First-principles data

## rhombohedral Ni₃TeO₆ in R3, #146
r²SCAN, corrected for spin-orbit coupling results
energy of formation: -1.17 eV/atom
expt.: formation enthalpy = -1265 kJ/mol (powder, 298 K, transpiration vapour pressure)

## P4₂/mnm TiO₂ (100) with a R-3m CuRhO₂ (01-12) overlayer
r²SCAN+rVV10 results
work of separation: 1.16 J/m²
shortest distance across: 1.97 Å
interface dipole: -0.911 eV

## BaPtOsO6 in P312
r²SCAN results
magnetisation: 0.17 T
spin polarisation at Fermi level: 100 %

## half-Heusler AlLiSi
r²SCAN + SOC results
remark: The undoped crystal's own electrons and holes change the coefficient by 10 μV/K or more up to 10¹⁹ per cm³ at 600 K and up to 10²⁰ at 900 K, and the second set's often at heavier doping and lower temperature too. Those values hang on the gap, and on giving electrons and holes the same relaxation time. r2SCAN usually makes a gap too narrow. HSE06 gives these bands a gap of 0.47 eV
undoped conductivity over relaxation time (300 K): 0.010 ×10¹⁸ per Ω m s
undoped conductivity over relaxation time (600 K): 0.55 ×10¹⁸ per Ω m s
undoped conductivity over relaxation time (900 K): 2.6 ×10¹⁸ per Ω m s

## Y6RuBr10 in P-1
HSE06 results
calculated band gap: 0.67 eV

## monoclinic RbH₂PO₄·H₂O in P2₁/c, #14
r²SCAN results
electron Frohlich coupling: 3.89
electron polaron binding: 183 meV
electron polaron mass: 1.2 m_e
hole Frohlich coupling: 23.2
mean longitudinal polar phonon: 45 meV

## trigonal RuPdBaO₆ in P312, #149
r²SCAN results
states at the Fermi level: 0.31 per eV per atom

## orthorhombic Cu₅Sc₆Ge in Immm, #71
r²SCAN results
plasma frequency: 3.63 eV
rms Fermi velocity: 3.76 ×10⁵ m/s
resistivity times mean free path: 14.8 ×10⁻¹⁶ Ω m²
lowest plasma frequency: 3.01 eV
highest plasma frequency: 4.00 eV
resistivity times mean free path along best axis: 12.8 ×10⁻¹⁶ Ω m²

## hexagonal Nb₄As₃Se in P-6m2, #187
PBEsol results
shear modulus: 106 GPa
Young's modulus: 265 GPa

## V3P6O20 in C2221
r²SCAN+U shifted to the HSE06 gap results
refractive index at 589 nm (along a): 3.10
refractive index at 589 nm (along b): 1.76
refractive index at 589 nm (along c): 1.81

## tetragonal NaRb₅O₂Se in P4/mmm, #123
r²SCAN+rVV10 shifted to the HSE06 gap results
calculated onset above band gap: 0.07 eV
onset of direct absorption at 10 per μm: 3.26 eV
direct absorption at 589 nm: 4.8 per μm
efficiency of an ideal solar cell 0.5 μm thick by direct absorption: 25.6 %

## Mg7In2Ga2 in C2/m
r²SCAN results
absorption of a small sphere in water (400 to 700 nm): 6.9 μm²/μm³
absorption of a small sphere in water (700 to 1350 nm): 1.8 μm²/μm³

## Cu2CdGeTeSe3 in Cm, Pr on Cd's site, in the growth that favours it most
r²SCAN+rVV10 with HSE06 band edges results
formation energy with Fermi level in mid gap: 1.47 eV

## trigonal IrCdCsBr₆ in P312, #149
r²SCAN+rVV10 results
electrons per atom (filled shells, Cs 5p): 6.0
band centre from the valence band top (filled shells, Cs 5p): -7.72 eV
electrons per atom (filled shells, Cd 4d): 10
band centre from the valence band top (filled shells, Cd 4d): -7.75 eV
electrons per atom (filled shells, Ir 5d): 7.6
band centre from the valence band top (filled shells, Ir 5d): -2.00 eV

## BaRh2GaAs in I4mm, -1% biaxial strain in the (100) plane
r²SCAN results
lowest optical phonon at the zone centre (negative if imaginary): 91.69 cm⁻¹

## orthorhombic Sc₂CaS₄ in Pnma, #62, (1 0 0) slab
r²SCAN results
surface energy: 0.59 J/m2

## BaP5 in P21/m
r²SCAN+rVV10 results
electrons per atom (filled shells, Ba 5p): 6.0
band centre from the Fermi level (filled shells, Ba 5p): -12.84 eV
electrons per atom (filled shells, P 3p): 3.6
band centre from the Fermi level (filled shells, P 3p): -3.68 eV

## orthorhombic SbSe₂H in Pnma, #62
r²SCAN+rVV10 results
band centre from the valence band top (filled shells, Se 4p): -2.57 eV

## Cs4BaCa3F12 in Im-3m
r²SCAN results
calculated band gap: 7.41 eV

## tetragonal BiNb₃HfS in P4mm, #99
r²SCAN results
net moment: 0.00 μB/atom

## monoclinic BiInPd₄ in C2/m, #12
r²SCAN results
remark: metallic, and in good metals electrons carry most of the heat
bulk over shear modulus: 6.10
longitudinal sound speed: 3.62 km/s
transverse sound speed: 1.33 km/s
mean sound speed: 1.51 km/s
Debye temperature: 172 K
minimum lattice thermal conductivity: 0.52 W/(m K)

## CdBe2Se3 in Fdd2, interstitial H
DD-RSH-CAM results
transition level above valence band (+1/-1): 1.85 eV
transition level below conduction band (+1/-1): 2.00 eV

## β-In0.25Ga1.75O3/β-Al0.25In0.25Ga1.5O3 on β-Ga2O3(010)
a dielectric-dependent hybrid + SOC results
remark: this method failed a lab check: barrier for holes
hole barrier from the first layer into the second: -0.047 eV

## rhombohedral Ni₉Ti₂Zr in R-3m, #166
r²SCAN results
mean on site force constant (Zr): 217 N/m
mean on site force constant (Ti): 140 N/m
mean on site force constant (Ni): 152 N/m